First-principles data

M-niobia [#139] by r2SCAN meta-GGA → energy above the ground-state hull 16 meV atom⁻¹, cohesive energy of the solid 6.74 eV per atom, mass density 4.44 g/cc; vs observed: density = 4.4 g/cm³ (M, X-ray density); Nb2O5 (phase not stated): cohesive energy = 6.79 eV per atom
YDS (Y2Si2O7) [#11], (010) in-plane biaxial strain of +1%, no out-of-plane cell relaxation by r2SCAN meta-GGA (remark: doubtful) → directional harmonic mean hole mass ⟨1/mh*⟩⁻¹ 4.863 m_e
Ga0.76Zn0.24O1.38 glass by r2SCAN+rVV10 (remark: a learned potential made the glass) → average Born dynamical charge of gallium 2.89 e, average Born dynamical charge of oxygen -1.96 e, average Born dynamical charge of zinc 2.12 e
ZnAl [#166] by r2SCAN meta-GGA → Drude plasma energy ħΩ_p 10.23 eV, Fermi velocity vF (rms) 14.3 ×10⁵ m/s, λ × ρ0 7.18 ×10⁻¹⁶ Ω m², minimum plasma frequency 9.81 eV, max. plasma freq. 11.03 eV, ρ0λ along the best axis 6.42 ×10⁻¹⁶ Ω m²
Sc2Ir3Si4 [#64] by r2SCAN meta-GGA → ρλ product along the least favorable axis 30.6 ×10⁻¹⁶ Ω m²
Pb3Si2Ge [#8] by r2SCAN meta-GGA → atomic volume 30 Å³ per atom
KRuF2Cl2 [#123] by r2SCAN meta-GGA → electronic density of states near the Fermi level (within about 0.2 eV) 0.467 states/eV per atom, spin polarization P close to the Fermi level -94.84 %, highest spin moment of any atom 0.835 Bohr magnetons
ordered ZnTe0.75Se0.25 [#215] by r2SCAN+rVV10 → mass density 5.62 g/cc, energy above the convex hull of competing phases 17 meV atom⁻¹, cohesive energy of the solid 2.69 eV per atom
Mg2Ni4As3P [Amm2] by DFT (PBEsol) → enthalpy of formation -0.4 eV per atom
BaRuIrO6 [#149], for T = 600 K by r2SCAN meta-GGA → lattice thermal conductivity along the a axis 3.3 W m-1 K-1, lattice thermal conductivity along [010] 3.3 W m-1 K-1, lattice thermal conductivity κl in the c direction 1.3 W m-1 K-1
Sc2Rh2In3 [#12] by r2SCAN meta-GGA → scandium 3d occupation number per atom 1.7, EF-referenced center of mass of the occupied Sc 3d partial DOS -2.05 eV, rhodium 4d occupation number per atom 8.4, EF-referenced center of mass of the occupied Rh 4d partial DOS -2.57 eV, indium 5s occupation number per atom 1.1, EF-referenced center of mass of the occupied In 5s partial DOS -6.34 eV
NaBa4Ta3O12 [Im-3m], +3% shear strain between [110] and [001] by HSE06 hybrid DFT → average nearest-neighbour interatomic distance 2.161 Å, distance from oxygen to the closest atom in its first coordination shell 1.888 Å, distance from O to its farthest first-shell neighbor 2.069 Å
ScSI [#166] by r2SCAN+D3(BJ) (remark: without LO-TO splitting) → highest optical phonon frequency at Γ 317 cm^-1
Ba6Ni5O15 [R32], (11-20) surface, ending in 2 Ba over BaO2, from the bulk band edges by HSE06 hybrid DFT → surface electron affinity (EA) 1.3 eV
Hf2CuAl [#123] by r2SCAN meta-GGA → modulus of the copper nuclear quadrupole coupling e²Qq/h 4.98 MHz, max. NQR freq. (Cu) 2.49 MHz, EFG tensor eigenvalue Vzz for Al -2.24 ×10²¹ V/m², (Vxx − Vyy)/Vzz at the Al site 0.00, modulus of the aluminum nuclear quadrupole coupling e²Qq/h 7.93 MHz, max. NQR freq. (Al) 2.38 MHz
Ag2Sc3AsTe4 [R-3m] by r2SCAN+rVV10, at 300 K with vibrations → mean atomic volume at T = 300 K (r²SCAN, lattice vibrations included) 26.92 Å³ per atom
Y4Ni2Ge4Bi [C2/m] by r2SCAN meta-GGA → color coordinate L* 75, a* value 1, yellowness (b*) 5, C* 5
Cs2MgPo2 [#72] by HSE06 hybrid DFT → computed smallest valence-to-conduction band separation at the same k-point 2.55 eV, bandgap calculated with spin–orbit coupling (SOC) 1.83 eV, computed minimum vertical band gap in the presence of SOC 1.83 eV
Mg5Pd4Pt [#123] by TPSS (remark: doubtful) → electronic density of states near the Fermi level (within about 0.2 eV) 0.273 states/eV per atom
Ag2CdSiTe2Se2 [#5], F(Te) by r2SCAN+rVV10 with HSE06 band edges → E(1+/0) - E_VBM 1.31 eV, E_CBM - E(1+/0) 0.01 eV
FrNiFeF6 [Imma] by r2SCAN+U shifted to the HSE06 gap → long-wavelength refractive index 1.57, ε∞ 2.48, real part of the complex refractive index at 589 nm 1.59, double refraction at long wavelengths 0.028, 589 nm birefringence 0.033, Abbe value 39
Ca3MgZn2N2P2 [#6] by DFT (PBEsol) → computed minimum direct band gap 0.998 eV
Mg3Au2Ga2 [#65] by r2SCAN meta-GGA → reflectivity for light of wavelength 450 nm 73 %, reflectivity for light of wavelength 550 nm 74 %, reflectivity for light of wavelength 633 nm 79 %, reflectivity for light of wavelength 650 nm 80 %
alpha-BaZn2As2 by HSE06 hybrid DFT → computed smallest valence-to-conduction band separation at the same k-point 0.78 eV, bandgap calculated with spin–orbit coupling (SOC) 0.72 eV; vs observed: BaZn2As2 (tetragonal ThCr2Si2-type (beta), I4/mmm): band gap = 0.23 eV (ceramic, four-probe dc conductivity)
Hg2Zn5S5Se2 [R3m] by Stillinger-Weber (force field) → Voigt–Reuss–Hill shear modulus 29.08 GPa, isotropic Young's modulus in the Voigt–Reuss–Hill (VRH) scheme 77.89 GPa, second-order elastic constant C11 121.3 GPa, second-order elastic constant C12 59.41 GPa, second-order elastic constant C13 58.59 GPa, second-order elastic constant C33 131.2 GPa
D022 HfAl3 [I4/mmm] by r2SCAN meta-GGA → Drude plasma energy ħΩ_p 5.03 eV, Fermi velocity vF (rms) 7.56 ×10⁵ m/s, λ × ρ0 15.2 ×10⁻¹⁶ Ω m², minimum plasma frequency 4.76 eV, max. plasma freq. 5.17 eV, ρ0λ along the best axis 14.8 ×10⁻¹⁶ Ω m²
CdIn2Te2Se2 [#5] by DFT (PBEsol) → lowest optical phonon frequency at Γ (imaginary shown as negative) 47.00 cm^-1
Tl2Zn3TcF12 [#166] by r2SCAN meta-GGA → mean atoms-in-molecules (AIM) basin volume for Tl 34.2 Å3, mean atoms-in-molecules (AIM) basin volume for Zn 8.6 Å3, mean atoms-in-molecules (AIM) basin volume for Tc 10.4 Å3, mean atoms-in-molecules (AIM) basin volume for F 14.8 Å3
La2Cl5 [P21/m] by r2SCAN+rVV10 → shear modulus G 16.9 GPa, Young's modulus of elasticity 43.4 GPa, Poisson's ratio σ 0.29, mass density 3.90 g/cc, K 33.2 GPa, elastic anisotropy (universal index) 0.66
Nb5Si2As [#140] by r2SCAN meta-GGA → ε2^inter(0.5 eV) 83, ε2^inter(0.75 eV) 55, ε2^inter(1 eV) 37, ε2^inter(1.25 eV) 27, ε2^inter(1.5 eV) 21, ε2^inter(2 eV) 18
NiSnOS [#2] by r2SCAN meta-GGA → energy above the ground-state hull 248 meV atom⁻¹, cohesive energy of the solid 4.16 eV per atom, mass density 5.58 g/cc, E_form (SOC) -0.727 eV per atom
K2Cd3Te4 [#62], temperature: 300 by r2SCAN+rVV10 → c-axis lattice thermal conductivity at 300 K from the Boltzmann transport equation with r2SCAN 0.64 W m-1 K-1